Simulation summary

r2SCAN with HSE06 band edges gives interstitial O (Oᵢ) in wolframite-type MgMoO₄ (under the most favorable growth conditions for the defect) a defect formation energy of the +1 charge state for EF at the valence band edge of 1.73 eV, a defect formation energy of the 0 charge state for EF at the valence band edge of 3.29 eV, a defect formation energy of the -1 charge state for EF at the valence band edge of 6.89 eV and a defect formation energy of the -2 charge state for EF at the valence band edge of 9.80 eV.

r2SCAN+U gives spinel MnRh₂O₄ a magnetic moment of 0.00 μB/atom.

HSE12s gives ZrIr₂Zn (space group P4/mmm) (ε_biax = +0.75% in the (110) plane) a volume of 15.5 A^3/atom.

DFT (r2SCAN) gives the Sc₂Ni₂Sn(110) surface (space group P4/mbm) (top layer a half-occupied layer of Sn, then Sc) a work function of 4.14 eV.

DFT (r2SCAN) gives K₄La₃PuO₈ (space group R3̄m) an effective mass of electrons in the (001) plane of 5.9 mₑ and a me*[001] of 29 mₑ.

r2SCAN with HSE06 band edges predicts that interstitial O in PbTiO3 (space group C2/c) (in the growth that favours it most) (remark: further charges may be stable) has a defect formation energy of the 0 charge state for EF at the valence band edge of 1.51 eV and a defect formation energy of the -2 charge state for EF at the valence band edge of 5.09 eV.

r2SCAN with HSE06 band edges predicts that interstitial Ge (Geᵢ) in Hf₃GeO₈ (space group P4̄3m) has a double acceptor level (-1/-2) above Ev of 4.19 eV and a double acceptor level (-1/-2) below Ec of 1.91 eV.

r2SCAN+rVV10 gives Cu₂CdSnTe₂Se₂ (space group Fmm2) a shear modulus of elasticity of 20.5 GPa, an E of 54.9 GPa, a ν of 0.34, a crystallographic density Dx of 5.95 g/cm3, an inverse volume compressibility of 56.6 GPa and a universal anisotropy index A^U of 0.90.

r2SCAN+rVV10 predicts that NiWO₄ (space group P2/c) (remark: not the ground state) has a maximum local spin moment of 1.671 μB. In experiments on it, the ordered moment is 2.25 μB (single crystal, for Ni, single-crystal neutron diffraction).

r2SCAN+U predicts that orthoferrite SmFeO3 (space group Pnma) (at 600 K) has a phonon thermal conductivity (κph) of 3.2 W m⁻¹ K⁻¹, a lattice thermal conductivity without isotope scattering of 3.2 W m⁻¹ K⁻¹, a κL at 100 nm grain size of 2.5 W m⁻¹ K⁻¹, a lattice thermal diffusivity of 0.95 mm²/s, a constant-volume volumetric heat capacity ρc_v of 3.34 MJ/(m³ K) and a heat-capacity-weighted mean anharmonic linewidth relative to frequency (%) of 5.3.

DFT (r2SCAN) predicts that BaLaPt10 (space group Pmmm) has a dNN(Pt–Pt) of 2.67 angstrom, a distance between the nearest lanthanum and platinum atoms of 3.12 angstrom and a distance between the nearest barium and platinum atoms of 3.20 angstrom.

r2SCAN+rVV10 predicts that the Pb₄Ti₂Sb₂O₁₃(11̄1) surface (space group P1) has a surface energy per unit area of 1.23 J m-2.